Simulation summary

Calculations on L12 trititanium aluminide with DFT-PBEsol yield a bulk modulus of 120 GPa. Measurements on Ti3Al (P63/mmc) find a bulk modulus of 113 GPa. With DFT-PBEsol, we obtain for RuRh3 (Pm-3m) a bulk modulus of 310 GPa. With SevenNet-l3i5 (machine-learned potential), we obtain for monoclinic RuCo₅Ni (Cm) a bulk modulus of 207 GPa. Calculations on tetragonal PrRu₂P₂ (I4/mmm) with DFT (r2SCAN) yield a bulk modulus of 122 GPa. Calculations on triclinic BePdF₆ (P1) with r2SCAN+rVV10 yield a bulk modulus of 41 GPa. With SevenNet-l3i5 (machine-learned potential), we obtain for trigonal HfZrCN (P3m1) a bulk modulus of 237 GPa. With DFT-PBEsol, we obtain for cubic LuTl₃ (Pm-3m) a bulk modulus of 56 GPa. Calculations on zinc-blende InP (F-43m) with DFT (LDA) yield a bulk modulus of 71 GPa. Experimentally, InP (F-43m) has a bulk modulus of 72.47 GPa. With DFT (r2SCAN), we obtain for rhombohedral Sm₄ThCo₂B₆ (R-3m) a bulk modulus of 104 GPa. With MACE-MPA-0+D3(BJ) (machine-learned potential), we obtain for Al4AsP3O16 (I-4) a bulk modulus of 19 GPa. Calculations on rhombohedral NbW₈Cr (R3m) with DFT (r2SCAN) yield a bulk modulus of 297 GPa. With DFT-PBEsol, we obtain for trigonal Pb₂CdS₃ (P-3m1) a bulk modulus of 67 GPa. With DFT-PBE, we obtain for B2 LuAu (Pm-3m) a bulk modulus of 96 GPa. With PET-OMAD-S (machine-learned potential), we obtain for hexagonal TaReMoP₃ (P-6) a bulk modulus of 223 GPa. With DFT (r2SCAN), we obtain for Nb2B (P-3m1) (on the lattice of Nb2C) a bulk modulus of 222 GPa. With DFT-PBEsol, we obtain for cubic palladium (Fm-3m) a bulk modulus of 205 GPa. In experiments on it, the bulk modulus is 189 GPa (fcc, 293 K, adiabatic). Calculations on zinc-blende beryllium telluride (at 4 GPa) with DFT-PBEsol yield a bulk modulus of 76 GPa. When BeTe (zinc blende (B3), F-43m) at ambient pressure is measured, the bulk modulus is 66.8 GPa (powder, 300 K). With DFT (r2SCAN), we obtain for PdPtCuGa (I-4m2) a bulk modulus of 195 GPa. With DFT (r2SCAN), we obtain for tetragonal TaRhAl₂ (P4/mmm) a bulk modulus of 184 GPa. Calculations on Nb2W2C3 (I4/mmm) with DFT-PBEsol yield a bulk modulus of 306 GPa. With DFT-PBEsol, we obtain for rhombohedral Bi (R-3m) (at 2 GPa) a bulk modulus of 51 GPa. Experimentally, Bi (R-3m) at ambient pressure has a bulk modulus of 31 GPa (polycrystal). With DFT-PBEsol, we obtain for cubic ScAg₂Ga (Fm-3m) a bulk modulus of 106 GPa. Calculations on trigonal CaGdAu₂Ge₂ (P3m1) with DFT (r2SCAN) yield a bulk modulus of 71 GPa. With DFT-PBEsol, we obtain for orthorhombic TiGeO₄ (Cmmm) a bulk modulus of 227 GPa. Calculations on Th3C2S2 (R-3m) with r2SCAN+rVV10 yield a bulk modulus of 56 GPa. With DFT-PBEsol, we obtain for tetragonal NbRuPtAl (P4mm) a bulk modulus of 227 GPa. With DFT (r2SCAN), we obtain for orthorhombic Re₅MnB₂ (Amm2) a bulk modulus of 334 GPa. Calculations on orthorhombic titanium orthosilicate (Cmmm) with rigid-ion Morse (force field) yield a bulk modulus of 268 GPa. Calculations on zinc-blende GaP (F-43m) (at 0.5 GPa) with DFT-PBEsol yield a bulk modulus of 87 GPa. In the lab, GaP (zincblende, F-43m) at ambient pressure shows a bulk modulus of 88.7 GPa. Calculations on hexagonal Ta₂WN₃ (P-6m2) with PET-MAD-S 1.6 (machine-learned potential) yield a bulk modulus of 280 GPa. Calculations on SrAl2Ga2 (P-3m1) with DFT (r2SCAN) yield a bulk modulus of 48 GPa. With DFT-PBEsol, we obtain for tetragonal TiNb₂CN₂ (I4/mmm) a bulk modulus of 295 GPa.